Compound; Space group; Case; Method; Result; lab value
Al5 Ta3; P4/mmm, No. 123; -; PET-OMat-S (machine-learned potential); average volume per atom 16.5 A^3/atom; -
ReTeS; F-43m; -; r2SCAN+rVV10; εs 16.2; -
Ba3 O9 Ra1 Ta2; P-6, No. 174; -; DFT-r2SCAN; formation enthalpy -3.19 eV/atom; -
C2 Mg1 S1 Ti4; P63/mmc, No. 194; -; DFT-r2SCAN; "density 4.04 g cm⁻³; energy above the convex hull of competing phases 20 meV/atom; cohesion energy 5.81 eV/atom; total DOS at the Fermi energy 0.46 per eV per atom"; -
ScSCl; Pmmn; -; DFT-HSE06; calculated minimum direct band gap 3.17 eV; -
ST12 Si; -; -; DFT-PBE; average volume per atom 18.4 A^3/atom; Si (Fd-3m): volume = 20.02 Å³/atom (298 K, diffraction)
ordered Ba0.875Ca0.125; Im-3m, No. 229; -; DFT-r2SCAN; net magnetization 0.00 μ_B/atom; -
TiVF6; Fm-3m; element: Ti; PBEsol+U+V (U and V by linear response); energy gap at the PBEsol+U+V level 3.31 eV; -